formula	conventional cell volume (measured) [Å³]
Sr5In2As6 (Pbam, 26 atoms per cell, single crystal, 200 K, single-crystal X-ray diffraction)	735
V2CoP2H8O14 (I4/m, Z = 2, 293 K, diffraction)	525
KLaCr2O8 (P21/c, 48 atoms per cell, diffraction)	720
ZrO2 (cubic fluorite, Fm-3m, 12 atoms per cell)	134
Ba3AlS4Cl (Pnma, Z = 4, 296 K, diffraction)	983
NbNi3 (I4/mmm, 8 atoms per cell, diffraction)	97
SrSnF6 (ordered ReO3 type, cubic, Fm-3m, Z = 4, form listed for 953 K and below)	635
Ca3Cd8Pt4 (Fm-3m, Z = 8, 293 K, diffraction)	2470
Ag2O (cubic C3, Pn-3m, 6 atoms per cell)	106
CsMnC3N3 (Fm-3m, Z = 8, 293 K, diffraction)	1190
FeBO3 (calcite type, R-3c, hexagonal axes, Z = 6, 873 K, X-ray powder diffraction)	277
Zr9Ni11 (I4/m, Z = 2, polycrystal, powder XRD)	646
CeSn3 (ordered Cu3Au type, Pm-3m, Z = 1)	105
NaNdGa4Se8 (Fddd, 224 atoms per cell, 293 K, diffraction)	5620
CdH4C3SIN3 (P21/c, 52 atoms per cell, 296 K, diffraction)	821
C14H10N2NiO4S4 (P-1, 35 atoms per cell, 150 K, diffraction)	398
CF5NS (Pnma, 32 atoms per cell, single crystal, low-temperature single-crystal X-ray diffraction)	466
BaAu2 (P6/mmm, Z = 1)	82
K3Nb8O21 (P63/mcm, Z = 2, diffraction)	875
C10H14Cl2CoN2O2 (P-1, Z = 1, 293 K, diffraction)	316
VZn3 (Pm-3m, 4 atoms per cell, diffraction)	57
H8C3NO3 (P21, Z = 4, 293 K, diffraction)	495
HgBr (I4/mmm, 8 atoms per cell, diffraction)	240
UOs3B2 (hexagonal CeCo3B2 type, P6/mmm, 6 atoms per cell, subcell)	79
RuSe2 (C2 (pyrite type), Pa-3, 12 atoms per cell)	208
Al3Zr (tetragonal, I4/mmm, 16 atoms per cell)	279
CuSmP2 (SrZnBi2 type, I4/mmm, 16 atoms per cell, powder)	286
Li2Mo6Se6 (P63/m, Z = 1)	281
CdP2 (I4122, 12 atoms per cell, X-ray diffraction)	263
C5H4ClO2 (P-1, Z = 4, 295 K, diffraction)	559
Cs2OsF6 (hexagonal, P-3m1, 9 atoms per cell, X-ray powder diffraction)	170
GeBi2Te4 (alloy, R-3m, hexagonal axes, 21 atoms per cell, 295 K)	665